Calculated properties

Formula, Symmetry, Theory, Result, experimental value
CuPbAg₂Br₆, P1, r2SCAN+rVV10, Cu magnetic moment 0.42 μB, -
NiCo, P4/nmm, DFT-r2SCAN, Co magnetic moment 1.97 μB; Ni magnetic moment 0.76 μB, "NiCo (alloy, Fm-3m): ordered moment 0.65 μB (for Ni, neutron diffuse scattering); NiCo (Fm-3m): ordered moment 1.8 μB (for Co, neutron diffraction)"